## NpP2ClO8 (space group C2/m)
r2SCAN results
E_hull: 106 meV per atom
cohesion energy: 5.18 eV/atom
volumetric mass density: 3.83 g/cm^3
ΔHf (incl. SOC): -2.261 eV/atom

## GeSb2Te4 (space group R3m)
LDA results
remark: without LO-TO splitting
top zone-centre optical mode: 185 cm⁻¹
observed: GeSb2Te4 (alloy, R-3m): highest zone-centre phonon = 172.5 cm⁻¹ (film, Raman scattering at 633 nm)